DFT results

| formula | symmetry | case | theory | remark | calculated band gap [eV] | measured |
|---|---|---|---|---|---|---|
| LiPbMoF₆ | No. 163 | - | HSE | - | 3.81 | - |
| TlCo₂SbCl₈ | No. 12 | - | HSE | - | 3.61 | - |
| Mg₆SeTe₅ | No. 146 | +3% biaxial strain in the (10-10) plane | HSE | - | 2.79 | - |
| PaSeSBr | P3m1 | - | HSE | - | 2.13 | - |
| Zn3P2S8 | P-4n2 | on the r2SCAN structure | TASK | - | 3.34 | band gap = 3.12 eV (optical) |
| SrBeAsH | No. 156 | - | HSE | - | 2.17 | - |
| beta′-Mg₉Si₅ | - | - | r2SCANh | - | 0.37 | - |
| ZrSnS₄ | No. 115 | -3% uniaxial strain along [001], other dimensions held | r²SCAN | - | 1.31 | - |
| AgSn₂As₃ | No. 9 | - | HSE | - | 0.00 | - |
| RaPbF₆ | No. 14 | - | DD-r2SCANH with spin-orbit coupling | - | 7.07 | - |
| CaInGeH | No. 156 | - | LDA | - | 0.36 | - |
| Na₅HF₄ | No. 166 | - | r²SCAN | - | 4.12 | - |
| Li₆PbZnF₁₂ | No. 148 | - | HSE | - | 4.42 | - |
| Sr₂La₂MgTi₃O₁₂ | No. 1 | - | HSE | - | 3.59 | - |
| bismuth disulfide | No. 12 | - | HSE | - | 1.61 | band gap = 1.1 eV (monoclinic high-pressure phase, powder, UV-Vis-NIR spectroscopy) |
| yttrium orthoniobate | No. 13 | at 7.5 GPa | CAM-B3LYP | - | 8.25 | YNbO4 (C2/c) at ambient pressure: band gap = 4.1 eV |
| AgTlS2 | P-4m2 | - | CAM-B3LYP | - | 2.98 | AgTlS2 (phase not stated): band gap = 1.1 eV |
| BaLaAs₂Se₆ | No. 14 | - | HSE | - | 1.74 | - |
| Nb₃Se₅Cl₇ | No. 11 | - | HSE | it relaxed far from the starting structure | 2.26 | band gap = 1.49 eV (monoclinic, 300 K) |
| SrH₂Cl₂ | No. 12 | - | HSE | - | 7.39 | - |
| barium tellurite | No. 11 | - | B3LYP | - | 4.31 | band gap = 3.7 eV (powder, diffuse reflectance) |
| LiAgGa₂Po₄ | No. 82 | - | HSE06+D3 | without spin-orbit coupling | 0.85 | - |
| Na₇O₂At₃ | No. 139 | - | HSE | - | 2.82 | - |
| C₂₈H₃₀MnN₆O₈S₂ | No. 2 | - | HSE | - | 1.55 | - |
| CaBi₂ZrO₆ | No. 148 | - | HSE | - | 3.80 | - |
| ε-Ti2N | P42/mnm | -0.75% uniaxial strain along [110] | HSE | - | 0.00 | - |
| TiHfSb | I4/mmm | - | WC | - | 0.00 | - |
| NaSbTeO₆ | No. 149 | - | HSE | - | 4.42 | - |
| marcasite-type osmium diantimonide | - | on the r2SCAN structure | LC-ωPBE | - | 4.92 | band gap = 0.2 eV |
| ZrNiCuIn | No. 216 | - | HSE | - | 0.00 | - |
| LaAlO3 | Imma | - | HSE | - | 5.13 | LaAlO3 (R-3c): band gap = 5.6 eV (single crystal, optical measurement) |
| Pb₂CdSnTe₄ | No. 99 | - | GGA-PBEsol | - | 0.00 | - |